Calculated properties

Compound & Symmetry & System & Theory & Remark & Result & experiment \\
\hline
monoclinic BiSbSeTe2 & C2/m & 2D slab, 1L nanosheet & PBE+D3(BJ) & - & cleavage energy E_cl 0.45 J/m² & - \\
tetragonal CHfNNb & I41md & - & PET-OMat-S (machine-learned potential) & - & cell volume per atom 11.7 Å^3/atom & - \\
trigonal Al2InSb3 & P3m1 & - & DFT-PBEsol & - & cell volume per atom 31.0 Å^3/atom & - \\
rhombohedral As2Li4Sr & R-3m & - & r2SCAN+rVV10 & - & magnetic moment 0.00 μB/atom & - \\
hexagonal PtRu3 & P-6m2 & - & DFT-PBEsol & - & electron-phonon resistivity at 300 K 10.3 μΩ·cm & - \\
NaSr3Bi4I2 & I4/mmm & - & rev-vdW-DF2 & - & enthalpy of formation -0.95 eV per atom & - \\
tetragonal O6TiW2 & P42/mnm & - & DFT-PBEsol & - & density ρ 8.75 g/cm3; N(E_F) 0.37 per eV per atom & - \\
SrCaSeS & P4mm & - & DFT-r2SCAN & - & density ρ 3.67 g/cm3; energy relative to the most stable decomposition products 52 meV atom⁻¹ & - \\
orthorhombic F2HOSc & Pmc21 & - & DFT-HSE06 & - & calculated E_g^dir 7.46 eV & - \\
rhombohedral H4K4O & R3m & - & the Bethe-Salpeter equation (on r2SCAN's bands) & - & BSE binding energy of the lowest singlet exciton 1.055 eV; energy offset ΔE of the lowest optically bright exciton from the lowest singlet state 0.000 meV; total oscillator strength f_tot of the first bright exciton 4.04 per nm³; oscillator strength of the first bright exciton along its strongest polarization direction 6.1 per nm³; exciton singlet–triplet splitting 472.4 meV & - \\
tetragonal CdLaPt4 & P4/mmm & - & DFT-r2SCAN & - & density ρ 15.69 g/cm3; energy relative to the most stable decomposition products 186 meV atom⁻¹; E_coh 5.33 eV per atom; N(E_F) 0.36 per eV per atom & - \\
Heusler Ni2ScSn & - & - & PET-OMAD-S (machine-learned potential) & - & cell volume per atom 14.7 Å^3/atom & volume 15.10 Å³/atom (diffraction) \\
monoclinic As3GeRhRu & Pm & - & DFT-r2SCAN & - & density ρ 8.20 g/cm3; E_coh 4.45 eV per atom; N(E_F) 0.157 per eV per atom & - \\
nickel & - & - & DFT-PBEsol & - & elastic stiffness constant C12 186.1 GPa; elastic stiffness constant C44 151.1 GPa; maximum spin magnetic moment on a single atom 0.676 Bohr magnetons; Voigt-Reuss-Hill Poisson ratio ν_VRH 0.295; polycrystalline P-wave velocity 6.356 km/s; transverse sound velocity v_t of the polycrystalline aggregate 3.426 km/s & C12 150 GPa (10 MHz pulse-echo), C44 125 GPa (single crystal, 300 K), ordered moment 0.6 μB (for Ni, reduced to saturation at 0 K), Poisson's ratio 0.31 (fcc, 298 K), longitudinal speed of sound 5.63 km/s (polycrystal, 293 K), transverse speed of sound 3 km/s (298 K) \\
Ga3P2Sb & I-4m2 & - & DFT-PBEsol & - & wavenumber of the lowest-lying optical phonon at the Brillouin zone centre (negative if imaginary) 60.33 cm-1; Tr(κ_L)/3 at room temperature 20.68 W m⁻¹ K⁻¹; κ_L (⊥ c, 300 K) 24.46 W m⁻¹ K⁻¹; directionally averaged lattice thermal conductivity at room temperature without isotope scattering 21.39 W m⁻¹ K⁻¹ & - \\
tetragonal Ca2OSn2Y2 & I4/mmm & - & r2SCAN+rVV10 & - & bulk modulus B 69 GPa & - \\
B2 CuPd & Pm-3m & (110)-plane biaxial strain: -1.5% & DFT-r2SCAN & - & calculated electronic band gap 0.00 eV & unstrained CuPd (Pm-3m): band gap 0 eV (metallic, no gap) \\
orthorhombic GeLaPd & Pnma & - & a learned potential, quasi-harmonic to first order, on a structure that the potential relaxed and DFT didn't & - & MLIP-predicted CLTE at room temperature, averaged over the three axes 15.9 ×10⁻⁶ K⁻¹; MLIP-predicted mode-averaged Gruneisen parameter at room temperature 2.27; thermal pressure coefficient at room temperature from a machine-learning potential 4.28 MPa/K; α_a(300 K) from a machine-learned interatomic potential 31.6 ×10⁻⁶ K⁻¹; α_b (300 K, MLIP) 7.8 ×10⁻⁶ K⁻¹; α_c (300 K, MLIP) 8.3 ×10⁻⁶ K⁻¹ & - \\
tetragonal H4LuV & P4/mmm & - & DFT-r2SCAN & - & density ρ 7.62 g/cm3; energy relative to the most stable decomposition products 57 meV atom⁻¹; E_coh 3.54 eV per atom; N(E_F) 0.18 per eV per atom & - \\
w-boron nitride & P63mc & 10 GPa & DFT-r2SCAN & - & cell volume per atom 5.8 Å^3/atom & BN (F-43m) at ambient pressure: volume 5.91 Å³/atom (diffraction) \\
CuMg4Ni2O8 & P-1 & - & DFT-r2SCAN & - & enthalpy of formation -2.03 eV per atom & - \\
tetragonal ordered Sn0.25Si0.75 & P-4m2 & -2.4% axial strain in the [100] direction & PET-OMat-S (machine-learned potential) & - & cell volume per atom 23.5 Å^3/atom & - \\
rock-salt zirconium nitride & Fm-3m & +1.5% axial strain in the [110] direction & vdW-DF2 & - & density of electronic states g(E) within roughly 0.2 eV on either side of the Fermi level 0.375 states/eV per atom; ⟨v_F⟩ 9.194 10⁵ m/s; E_strained − E_unstrained 2.414 meV atom⁻¹; tension-positive uniaxial stress 4.094 GPa & - \\
GaAl2P2As & P3m1 & +3% biaxial strain in the (0001) plane, other dimensions held & PBE0 & - & calculated minimum direct band gap 2.568 eV & - \\
tetragonal Al2LaLuO6 & I-42m & - & DFT-PBE & - & directional harmonic mean hole mass ⟨1/m_h*⟩⁻¹ 1.108 m0 & - \\
rhombohedral Bi4Nd3Pt3 & R3m & - & DFT-r2SCAN & - & density ρ 11.00 g/cm3; N(E_F) 0.734 per eV per atom & - \\
hexagonal Al2Ba3Si3 & P-62m & - & DFT-r2SCAN & - & density ρ 3.74 g/cm3; energy relative to the most stable decomposition products 80 meV atom⁻¹; E_coh 3.82 eV per atom; N(E_F) 0.39 per eV per atom & - \\
tetragonal Li3PaSe4 & I4/mmm & - & r2SCAN+rVV10 & - & enthalpy of formation -1.48 eV per atom & - \\
cubic Co7Ge6Hf4 & Im-3m & (110)-plane biaxial strain: +0.75% & DFT-PBE & doubtful & relative change in the (110) interplanar spacing -0.461 % & - \\
zinc-blende CdTe & F-43m & +1.2% biaxial strain in the (001) plane & DFT-PBEsol & - & density ρ 5.758 g/cm3; average nearest-neighbor distance 2.823 Å; d_min(Te–first shell) 2.823 Å; longest Te–X distance (X = first-shell neighbor) 2.823 Å; relative change in the (001) interplanar spacing -1.634 % & unstrained CdTe (cubic, F-43m): density 5.857 g/cm³ (298 K, X-ray cell volume) \\
CsCl-type AgLi & Pm-3m & - & DFT-PBEsol & - & electron-phonon coupling strength λ 0.394; electronic mean free path at room temperature 14.31 nm & - \\
monoclinic ordered Sn0.5Ge0.5S & Pm & - & optB86b-vdW & - & density ρ 4.76 g/cm3 & - \\